{"formula": "Li2H2SeO5 (P21, 20 atoms per cell, 293 K, diffraction)", "source": "lab-measured", "unit cell volume [Å³]": 226}
{"formula": "Li2TiF6 (P42/mnm, 18 atoms per cell, diffraction)", "source": "lab-measured", "unit cell volume [Å³]": 192}
{"formula": "KMo4O6 (form II (high-pressure), P4/mbm, Z = 2, X-ray diffraction)", "source": "lab-measured", "unit cell volume [Å³]": 273}
{"formula": "Ni (Fm-3m, 4 atoms per cell)", "source": "lab-measured", "unit cell volume [Å³]": 44}
{"formula": "Ca3Al2Si3O12 (Ia-3d, Z = 8, 205 K, diffraction)", "source": "lab-measured", "unit cell volume [Å³]": 1660}
{"formula": "SiO2 (stishovite, P42/mnm, Z = 2, quenched from high pressure, X-ray diffraction)", "source": "lab-measured", "unit cell volume [Å³]": 47}
{"formula": "Fe2TiO4 (ulvöspinel, Fd-3m, Z = 8)", "source": "lab-measured", "unit cell volume [Å³]": 608}
{"formula": "LaSi2 (α-ThSi2 type, I41/amd, 12 atoms per cell)", "source": "lab-measured", "unit cell volume [Å³]": 259}
{"formula": "C6H6NO3 (P-1, 32 atoms per cell, 298 K, diffraction)", "source": "lab-measured", "unit cell volume [Å³]": 312}
{"formula": "BaThO3 (E2_1 (perovskite type), Pm-3m, 5 atoms per cell, listed as cubic, diffraction)", "source": "lab-measured", "unit cell volume [Å³]": 91}
{"formula": "Hg3AsClO4 (P213, 36 atoms per cell, diffraction)", "source": "lab-measured", "unit cell volume [Å³]": 592}
{"formula": "C3H4O4N4Cl2 (Cc, 68 atoms per cell, 150 K, diffraction)", "source": "lab-measured", "unit cell volume [Å³]": 831}